Task: estimate the DFT-HSE06 result for In2S3 [C2/m].
Answer: calculated energy gap 1.59 eV
As measured, In2S3 (beta, tetragonal, I41/amd) has a band gap of 2.0 eV (single crystal, optical absorption).

Task: estimate the r²SCAN+U result for Ca2Mn2O5 [Ima2].
Answer: electronic density of states at the Fermi level N(EF) 0.23 per eV per atom

Q: What does DFT-PBEsol give for HfPt2Ag [I4/mmm]?
A: The lowest zone-center optical phonon frequency (negative if imaginary) is 119.3 cm^-1, the ab-plane electron-phonon resistivity at 300 K is 11.47 micro-ohm cm, the ρc (phonon-limited, 300 K) is 5.022 micro-ohm cm, the λep is 0.152 and the average distance an electron travels between collisions at 300 K is 19.30 nm.

Task: estimate the r²SCAN with HSE06 band edges result for a vanadium-on-Lu antisite in scheelite LuVO4 (remark: further charges may be stable).
Answer: emission linewidth at 300 K for electron capture by the +1 charge state 0.54 eV

Task: estimate the DFT-r2SCAN result for CeHTe [P-6m2].
Answer: shortest Ce–H distance 2.41 angstrom and shortest Ce–Te distance 3.27 angstrom

Task: estimate the DFT-r2SCAN result for SrLa2F8 [Cm] (remark: elastically unstable).
Answer: stiffness matrix element C11 142 GPa, stiffness matrix element C12 35.5 GPa, stiffness matrix element C13 19.1 GPa, stiffness matrix element C22 140 GPa, stiffness matrix element C23 37.2 GPa and stiffness matrix element C33 96.0 GPa

Q: What does r²SCAN+rVV10 give for InSnBi [R3m]?
A: The cell volume per atom is 28.7 Å3/atom.

Task: estimate the DFT-r2SCAN result for Sc3PtAg2 [P4/mmm].
Answer: unscreened Drude plasma energy 5.26 eV, smallest eigenvalue of the unscreened plasma frequency tensor 4.56 eV, energy of the lowest-lying plasmon 11.42 eV, −ε1/ε2 at 633 nm 0.58, solar-weighted absorptance of an optically thick sample 39 % and luminous transmittance of a 10 nm thick film 56 %

Q: What does DFT-r2SCAN give for MnCoRuSn [F-43m]?
A: The Mn 3d contribution to N(EF) in states per eV per Mn atom is 0.26, the Co 3d contribution to N(EF) in states per eV per Co atom is 0.27, the Ru 4d contribution to N(EF) in states per eV per Ru atom is 0.43, the Sn 5s contribution to N(EF) in states per eV per Sn atom is 0.019 and the Sn 5p contribution to N(EF) in states per eV per Sn atom is 0.15.

Q: What does r²SCAN+rVV10 give for SiB2CS2 [R3m]?
A: The K0 is 74 GPa.

Task: estimate the DFT-HSE06 result for InGa4AlN6 [Pmm2].
Answer: D_calc 5.914 g/cm³, mean distance to the closest neighbouring atom 1.955 angstrom, unit-cell parameter a 3.215 angstrom, b lattice parameter 3.216 angstrom, lattice constant c 13.71 angstrom and N-site bond length averaged over the 4 nearest neighbours 1.974 angstrom

Task: estimate the r²SCAN+rVV10 result for C6H4Ag2N4 [P21/c].
Answer: stiffness matrix element C11 312 GPa, stiffness matrix element C12 55.1 GPa, stiffness matrix element C13 54.0 GPa, stiffness matrix element C22 27.9 GPa, stiffness matrix element C23 21.5 GPa and stiffness matrix element C33 33.9 GPa

Task: estimate the r²SCAN+rVV10 result for Mg2InSb2 [P-3m1].
Answer: L* 74, a* coordinate in CIELAB color space -3, CIELAB b* -7 and C*ab 8

Task: estimate the r²SCAN+rVV10 result for Tl2YUSe4 [P2/m].
Answer: hole effective mass along the b axis 0.29 mₑ

Q: What does PET-OMAD-S (machine-learned potential) give for SrIrGe2 [R-3m]?
A: The G_Hill is 28.38 GPa, the polycrystalline Young's modulus (Hill) is 76.04 GPa, the c11 is 160.8 GPa, the c12 is 92.59 GPa, the c13 is 40.00 GPa and the c33 is 94.64 GPa.

Q: What does DFT-r2SCAN give for Ti2NbBi(100) [P4/mmm] (terminated by half a layer of Ti, with NbBi beneath)?
A: The average surface stress (fxx + fyy)/2 (positive in tension) is 0.3 N/m.

Task: estimate the DFT-r2SCAN result for TiAl on BAs(001).
Answer: interface energy 0.94 J/m²

Q: What does DFT-r2SCAN give for Sc6In2CO [Fm-3m]?
A: The average Bader charge of Sc is 1.45 e, the average Bader charge of In is -2.34 e, the average Bader charge of C is -2.43 e and the average Bader charge of O is -1.59 e.

Q: What does DFT-r2SCAN give for Mg2Ni2AuZn5 [P4/mbm]?
A: The reflectance dip wavelength is 520 nm and the dip reflectivity R_dip is 59 %.

Q: What does DSH give for a neutral vanadium-on-Sr antisite in SrAgVO4 [P21/m] (28-atom cell) (remark: doubtful: the moment doesn't fit the electron count, so bands are partly filled on this k-mesh)?
A: The calculated widest band gap in the vicinity of the Fermi level is 2.473 eV, the calculated energy of the lowest unoccupied state relative to the highest occupied state is 0.000 eV, the net magnetic moment of the simulation cell (spin only) is 2 μ_B and the maximum atom-resolved spin moment is 1.525 μ_B.

Task: estimate the DFT-HSE06 result for M'-type LuTaO4 (+2% biaxial strain in the (100) plane).
Answer: calculated energy gap 5.80 eV

Task: estimate the DFT-HSE06 result for Sr2Cu2Cl7 [C2/m].
Answer: size of the largest magnetic moment inside any copper atomic sphere 0.36 μ_B and size of the largest magnetic moment inside any chlorine atomic sphere 0.11 μ_B

Task: estimate the r²SCAN+U result for FeCrF6 [R-3].
Answer: vib. free energy (50 K) 59 meV/atom, vib. free energy (100 K) 57 meV/atom, vib. free energy (200 K) 48 meV/atom, vib. free energy (298 K) 30 meV/atom, vib. free energy (600 K) -61 meV/atom and vib. free energy (1000 K) -239 meV/atom

Task: estimate the DFT-r2SCAN result for Ba2CuAgAu6 [C2/m].
Answer: ε2^inter(0.5 eV) 58, ε2^inter(0.75 eV) 34, ε2^inter(1 eV) 28, ε2^inter(1.25 eV) 24, ε2^inter(1.5 eV) 21 and ε2^inter(2 eV) 15